Simulation summary

| compound | symmetry | theory | RPA equilibrium volume [Å³/atom] | expt. |
|---|---|---|---|---|
| thorium carbide ThC | #12 | the RPA on the volume (on r2SCAN's orbitals) | 18.87 | ThC (Fm-3m): volume 24.46 Å³/atom (diffraction) |